Computed values

spinel CdIn2Se4 was studied in hybrid DFT (HSE06), where its average volume per atom equals 26.7 Å³ per atom.
YPdAgGe2 (I-4m2) was studied in DFT (r2SCAN), where its average volume per atom equals 18.8 Å³ per atom.
KNi2AlO6 (P-31m) was studied in r²SCAN+rVV10, where its average volume per atom equals 12.8 Å³ per atom.
Within DFT-PBE, RhPtRuAl3 (P4mm) is found to have an average volume per atom of 13.9 Å³ per atom.
Sr2Mn4GeP3 (P3m1) was studied in DFT (r2SCAN), where its average volume per atom equals 21.5 Å³ per atom.
LaRh2Be2 (I4/mmm) was studied in r²SCAN+rVV10, where its average volume per atom equals 15.7 Å³ per atom.
LiAlSnSe4 (I-4) was studied in r²SCAN+rVV10, where its average volume per atom equals 26.0 Å³ per atom.
Experimentally, unstrained CsAu (Pm-3m) has a volume of 38.71 Å³/atom (diffraction). CsAu (Pm-3m) (-1.2% uniaxial strain along [001]) was studied in MACE-MPA-0 (machine-learned potential), where its average volume per atom equals 41.9 Å³ per atom.
LuCu2InO4 (P-3m1) was studied in DFT (r2SCAN), where its average volume per atom equals 14.1 Å³ per atom.
SrPtSi (F-43m) was studied in DFT (r2SCAN), where its average volume per atom equals 24.1 Å³ per atom.
Experiment gives RhPb2 (I4/mcm) a volume of 21.64 Å³/atom (diffraction). Within DFT (r2SCAN), RhPb2 (Fm-3m) is found to have an average volume per atom of 24.1 Å³ per atom.
L12 ScAl3 (Pm-3m) was studied in DFT (r2SCAN), where its average volume per atom equals 17.1 Å³ per atom.